crystal, space group, case, method, remark, result, measured
ZrTe₂/ML PbI₂ junction, -, -, r2SCAN+rVV10, -, unrelaxed interfacial cleavage energy 0.182 J/m^2; equilibrium interlayer distance deq 3.69 Å; work function Φ of the contact 5.03 eV; change in vacuum level upon adsorption of the 2D material -0.0954 eV, -
Ba₄RhAu, C2/c, -, r2SCAN+rVV10, -, net spin moment 0.06 μ_B/atom, -
amorphous Sm₀.₇B₀.₃O₁.₅ in contact with GaN, -, -, dielectric-dependent PBE0, a learned potential made the glass; 4f levels left out, theoretical Eg of the dielectric 6.120 eV, -
a-Al₂₉.₈Sr₆Zr₄.₄O₅₉.₇, -, -, r2SCAN+rVV10, a learned potential made the glass, harmonic heat capacity at 100 K 0.222 J g⁻¹ K⁻¹; harmonic heat capacity at 150 K 0.356 J g⁻¹ K⁻¹; harmonic heat capacity at 200 K 0.469 J g⁻¹ K⁻¹; harmonic heat capacity at 250 K 0.560 J g⁻¹ K⁻¹; harmonic heat capacity at room temperature 0.632 J g⁻¹ K⁻¹; harmonic heat capacity at 400 K 0.729 J g⁻¹ K⁻¹, -
Ba₂Pd₃In, R3̄m, -, r2SCAN, -, shear modulus 16.8 GPa; E-modulus 46.2 GPa; Poisson coefficient 0.38; crystal density 8.28 g/cc; B 62.1 GPa; elastic anisotropy index Aᵁ 1.8, -
BiIrSe, P2₁3, p-type carriers, HSE06 + spin-orbit coupling, -, peak relaxation-time-normalized power factor at room temperature 14 ×10¹⁰ W/(m K² s); peak relaxation-time-normalized power factor at 600 K 35 ×10¹⁰ W/(m K² s); peak relaxation-time-normalized power factor at 900 K 51 ×10¹⁰ W/(m K² s), -
GaVF₄, C2/c, -, r2SCAN+U shifted to the HSE06 gap, -, "theoretical energy difference ΔE (absorption onset minus band gap) 0.01 eV; lowest photon energy with direct absorption coefficient α_dir ≥ 10 μm⁻¹ 2.71 eV; linear absorption coefficient (direct transitions, 589 nm) 0.00 per μm; ideal solar conversion efficiency of a 0.5 micron thick PV cell without phonon-assisted absorption 11.1 %", -
C₂₂H₁₆Cl₂CuN₈O₈, P1̄, -, r2SCAN+rVV10 shifted to the HSE06 gap, -, long-wavelength limit of the optical refractive index n∞ 1.81; electronic dielectric constant 3.29; refractive index at 589 nm 1.87; long-wavelength birefringence 0.491; double refraction for 589 nm light 0.566; Abbe number Vd 19, -
CoTi₂O₂(PO₄)₂, P2₁/c, "neutral P vacancy, P-rich", r2SCAN+U, -, energy of formation with atoms fixed at their unrelaxed positions 16.58 eV; change in net magnetisation 1 μB, -
La6GaSi2, Immm, -, r2SCAN, -, (ρλ)_max (worst transport axis) 61.0 ×10⁻¹⁶ Ω m², -
HfFeBC, P4/nmm, +3% biaxial strain in the (001) plane, PBEsol, not the ground state, perpendicular strain ε⊥ along the (001) normal -1.653 %, -
BeGeSb₂, I4̄2d, 121Sb Mössbauer resonance, r2SCAN+rVV10, -, Sb Mössbauer shift δ (w.r.t. InSb) 0.49 mm/s; quadrupole coupling eQV_zz at the Sb site 14.35 mm/s; Sb-site Vzz -32.7 ×10²¹ V/m²; asymmetry parameter of the electric field gradient at Sb 0.62, -
CaPb₂As₂O₆, C2/m, -, r2SCAN, -, Ca-site Vzz 2.79 ×10²¹ V/m²; asymmetry parameter of the electric field gradient at Ca 0.93; magnitude of the Ca quadrupole coupling constant 2.75 MHz; frequency of the uppermost Ca NQR line 0.534 MHz; Pb-site Vzz -15.7 ×10²¹ V/m²; asymmetry parameter of the electric field gradient at Pb 0.34, -
ordered Sb₂Se₁.₅S₁.₅, P2₁/m, -, r2SCAN + spin-orbit coupling, "The undoped crystal's own electrons and holes change the coefficient by 10 μV/K or more up to 10¹⁸ per cm³ at 900 K, and the second set's often at heavier doping and lower temperature too. Those values hang on the gap, and on giving electrons and holes the same relaxation time. r2SCAN usually makes a gap too narrow. HSE06 gives these bands a gap of 1.47 eV", intrinsic electrical conductivity in the most conductive direction divided by the relaxation time at 600 K 0.00031 ×10¹⁸ per Ω m s; intrinsic electrical conductivity in the most conductive direction divided by the relaxation time at 900 K 0.022 ×10¹⁸ per Ω m s; undoped conductivity-to-relaxation-time ratio in the second most conductive principal direction at 600 K 8.2e-05 ×10¹⁸ per Ω m s; undoped conductivity-to-relaxation-time ratio in the second most conductive principal direction at 900 K 0.0052 ×10¹⁸ per Ω m s; intrinsic conductivity per relaxation time σ/τ at 600 K along the least conductive axis 3.5e-05 ×10¹⁸ per Ω m s; intrinsic conductivity per relaxation time σ/τ at 900 K along the least conductive axis 0.0021 ×10¹⁸ per Ω m s, -
TaCo₆Al₅, Cmmm, -, r2SCAN, -, electronic density of states N(EF) with SO coupling 0.32 per eV per atom; SOC-corrected cohesive energy 4.93 eV atom⁻¹, -
Sr₅LaIn₆, Cmmm, -, r2SCAN, -, Im ε_inter at ħω = 3 eV 6.1; Im ε_inter at ħω = 5 eV 4.0, -
CaRuZn3, Cmcm, -, r2SCAN, -, ΔHf -0.17 eV atom⁻¹, -
KAlTe2, Cccm, -, SCAN+rVV10, -, ΔHf -0.83 eV atom⁻¹, -
barium disulfide, I4/mcm, -, r2SCAN+rVV10, -, rms atomic displacement of barium per Cartesian direction at 298 K 0.106 Å; rms atomic displacement of sulfur per Cartesian direction at 298 K 0.117 Å, -
Pd₇Se₂, P2₁/c, -, r2SCAN+rVV10, -, "principal plasma energy ratio ħω_p,mid/ħω_p,max 0.99; α_sol (flat surface) 43 %; daylight transmittance at a film thickness of 10 nm 27 %; Q_LSP (−ε′/ε″) at 633 nm 0.06; reflectivity at 633 nm 53 %; reflectance difference between polarizations at 633 nm 3 points", -
Ni₂CoMn₃(PO₄)₆, P1, -, r2SCAN+U, -, conduction-band effective mass 8.30 m_e, -
GeOF₂, C2/m, -, r2SCAN+rVV10, -, cell volume per atom 12.9 Å³/atom, -
Mg₂Sn₂Bi, P2₁/m, -, r2SCAN+rVV10, -, Im ε_inter at ħω = 0.5 eV 136; Im ε_inter at ħω = 0.75 eV 90; Im ε_inter at ħω = 1 eV 46; Im ε_inter at ħω = 1.25 eV 24; Im ε_inter at ħω = 1.5 eV 15; Im ε_inter at ħω = 2 eV 7.7, -
Sc₂O₂(SeO₃), P2₁/c, at 300 K, r2SCAN, -, median MFP of heat-carrying phonons 43 nm; median group velocity vg of the heat carriers 3.1 km s⁻¹; median relaxation time of heat-carrying phonons 12 ps, -
P₂TeS₆, R3, "substitutional Cl impurity at the S site, site 9b at -0.01 0.31 0.97", r2SCAN+rVV10 with HSE06 band edges, -, trap level Et − Ev (+1/0) 1.09 eV; trap depth Ec − Et (+1/0) 0.90 eV; trap level Et − Ev (0/-1) 1.27 eV; trap depth Ec − Et (0/-1) 0.73 eV, -
CuSn₂Sb₃(001) surface, Cc, -, r2SCAN+rVV10, -, specific surface energy 0.64 J/m^2, -
Mg3ZnSb4, P21, "temperature: 300, bands: hse06, carriers: electrons, doping: 19", "AMSET without the carriers' screening of phonons (r2SCAN's bands fitted to HSE06's, with spin-orbit coupling)", -, "n-type carrier mobility at room temperature computed with AMSET 272 cm2/V·s; AMSET electron mobility along the second-best axis at room temperature 297 cm2/V·s; Fröhlich scattering fraction for electrons in the impurity-free crystal at room temperature 97 %; intrinsic electron–polar-phonon scattering rate at room temperature 20.8 per ps; μe (n = 10¹⁹ cm⁻³, 300 K, AMSET) 197 cm2/V·s; electrical conductivity at an electron concentration of 10¹⁹ cm⁻³ and 300 K (AMSET) 315 S/cm", -
RbHCl₂, I4/mcm, -, r2SCAN-L, doubtful, reciprocal of the direction-averaged inverse hole effective mass 1.607 m_e, -
Au₃Bi, R3̄m, -, r2SCAN, -, (ρλ)_max (worst transport axis) 23.0 ×10⁻¹⁶ Ω m², -
ZnGaON, P3m1, -, r2SCAN, -, formation energy relative to the convex hull 93 meV atom⁻¹; E_coh per atom 4.05 eV atom⁻¹; crystal density 5.86 g/cc, -
Rb₂CeNpN₄, P2/m, 237Np Mössbauer resonance, r2SCAN, -, Np Mössbauer shift δ (w.r.t. NpAl₂) -44 mm/s, -
L10 NiFe, P4/mmm, +3% uniaxial strain along [100], optPBE-vdW, -, density of electronic states g(E) within roughly 0.2 eV on either side of the Fermi level 0.689 states/eV per atom; average electron speed at the Fermi level 4.210 10⁵ m/s; spin polarisation of the electronic states near the Fermi level -52.87 %; largest local spin magnetic moment μ_spin 2.643 μB; uniaxial stress (tension positive) 7.487 GPa, "unstrained NiFe (alloy, Fm-3m): ordered moment = 2.6 μB (for Fe, neutron diffuse scattering)"